{"compound": "Sn2ZnCdSb4", "space_group": "#82", "method": "HISS", "me* [m0]": 0.04}
{"compound": "GaTeSiAs", "space_group": "#156", "method": "vdW-DF-C09", "me* [m0]": 0.10}
{"compound": "GeIrTe", "space_group": "#14", "method": "r²SCAN", "me* [m0]": 0.50}
{"compound": "Al2ZnSe4", "space_group": "#166", "method": "r2SCAN+D4", "me* [m0]": 0.38}
{"compound": "HgCuCsF6", "space_group": "#74", "method": "r²SCAN", "me* [m0]": 3.10}
{"compound": "hexagonal ZnTe", "space_group": "#186", "system": "biaxially strained by +1.5% in the (11-20) plane", "lab value": "unstrained ZnTe (F-43m): electron mass = 0.13 m_e", "method": "AM05", "me* [m0]": 0.08}
{"compound": "Sr2SiGeH12", "space_group": "R-3m", "system": "+1.2% biaxial strain in the (0001) plane", "method": "HSE", "me* [m0]": 0.31}
{"compound": "NbSe2Br2", "space_group": "#12", "method": "HISS+SOC", "me* [m0]": 1.21}